Calculated properties

With LDA+SOC, we obtain for As_Te in CdI2-type hafnium ditelluride (1 out of 18) a density of states within about 0.4 eV of the Fermi level of 0.293 states/eV per atom. With GGA-PBEsol, we obtain for Ni8VNb3 (Immm) (remark: doubtful: it relaxed to a cell whose proportions differ from the given one's by over 8%) a density of states within about 0.4 eV of the Fermi level of 0.669 states/eV per atom, a shear modulus (Hill average) of 63.00 GPa, a Young's modulus (Hill average) of 172.8 GPa, a highest zone-centre vibration of the computed cell of 271.7 cm⁻¹, an energy of mixing from NbNi2 and VNi2 in the I4/mmm structure of 10.38 meV/atom and a Poisson's ratio (Hill average) of 0.371. Calculations on Ir2CoLa6Ba3 (P-31m) with HSE yield a density of states within about 0.4 eV of the Fermi level of 0.877 states/eV per atom. With r²SCAN, we obtain for Pd5Ni5V2 (Pmmm) (lattice fixed to that of Nb2Ni5Pd5) (remark: doubtful) a density of states within about 0.4 eV of the Fermi level of 1.070 states/eV per atom, a spin polarisation near the Fermi level of 43.63 % and a largest spin moment on one atom of 1.674 μB. Calculations on Ta_Hf (site 2 of 3) in Hf3S4Te2 (P3m1) (1 out of 12) with rVV10 yield a density of states within about 0.4 eV of the Fermi level of 0.311 states/eV per atom. Calculations on Al_Si in VTaSi (Pnma) (1 out of 8) with TASK yield a density of states within about 0.4 eV of the Fermi level of 0.358 states/eV per atom. Calculations on NbV6 (R-3) with LDA yield a density of states within about 0.4 eV of the Fermi level of 1.566 states/eV per atom. Calculations on La6Zn4CdSi (Cmmm) with GGA-PBEsol yield a density of states within about 0.4 eV of the Fermi level of 0.878 states/eV per atom, a shear modulus (Hill average) of 23.75 GPa, a Young's modulus (Hill average) of 62.16 GPa, a Poisson's ratio (Hill average) of 0.308, a longitudinal speed of sound in a polycrystal of 3.582 km/s and a transverse speed of sound in a polycrystal of 1.886 km/s. Calculations on AlFeCo2 (Fm-3m) with LDA+SOC yield a density of states within about 0.4 eV of the Fermi level of 0.679 states/eV per atom, a largest spin moment on one atom of 2.619 μB and a largest orbital moment on one atom, in size of 0.054 μB. Measurements on CoFe0.5Al0.5 (Pm-3m) find an ordered moment of 2.68 μB (film, 10 nm, for Fe, 300 K, XMCD sum rules). Calculations on SnAlRu3Y (P-6m2) with GGA-PBEsol yield a density of states within about 0.4 eV of the Fermi level of 1.125 states/eV per atom. With LDA, we obtain for In2AuCuPt4 (P4/nmm) (2/2 superlattice) a density of states within about 0.4 eV of the Fermi level of 0.310 states/eV per atom. Calculations on O substituting for C in Ti3AlC2 (P63/mmc) (1 in 16) with r²SCAN yield a density of states within about 0.4 eV of the Fermi level of 0.313 states/eV per atom. With r²SCAN, we obtain for Zn_Mg in Au2MgCaBa (I-4m2) (1 out of 5) a density of states within about 0.4 eV of the Fermi level of 0.588 states/eV per atom. With r²SCAN, we obtain for neutral V_Pd in Ga4PdRh2Y (R-3m) (32-site supercell) a density of states within about 0.4 eV of the Fermi level of 0.442 states/eV per atom. With optB86b-vdW, we obtain for CoLaC (P42/mmc) a density of states within about 0.4 eV of the Fermi level of 0.737 states/eV per atom. With LDA, we obtain for Ti_Ru in fcc ruthenium monohydride (1 out of 16) a density of states within about 0.4 eV of the Fermi level of 0.580 states/eV per atom. With rSCAN, we obtain for Pt4WMoSi6 (Pm) (under biaxial strain of -2% in the (001) plane) a density of states within about 0.4 eV of the Fermi level of 0.205 states/eV per atom. Calculations on Zr5S8 (R-3m) with LDA yield a density of states within about 0.4 eV of the Fermi level of 0.390 states/eV per atom. With HSE, we obtain for Al4Ni2PtRu (P4/mmm) a density of states within about 0.4 eV of the Fermi level of 0.284 states/eV per atom. Calculations on K_Ba in PdBa2O2F2 (I4/mmm) (1 out of 10) with r²SCAN yield a density of states within about 0.4 eV of the Fermi level of 0.447 states/eV per atom. Calculations on neutral Au_Ru in AuRu2La5 (Fmmm) (32-site supercell) with r²SCAN yield a density of states within about 0.4 eV of the Fermi level of 0.942 states/eV per atom. Calculations on Co4Zr3Mg (C2/m) with r²SCAN yield a density of states within about 0.4 eV of the Fermi level of 0.445 states/eV per atom, a spin polarisation near the Fermi level of 32.96 % and a largest spin moment on one atom of 1.260 μB. With r²SCAN+SOC, we obtain for neutral V_W (6-fold site) in AlWNb2C2 (P3m1) (48-site supercell) a density of states within about 0.4 eV of the Fermi level of 0.335 states/eV per atom. With rVV10, we obtain for As_S (site 2 of 4) in TiHfS2Se2 (P3m1) (1 out of 12) a density of states within about 0.4 eV of the Fermi level of 0.331 states/eV per atom.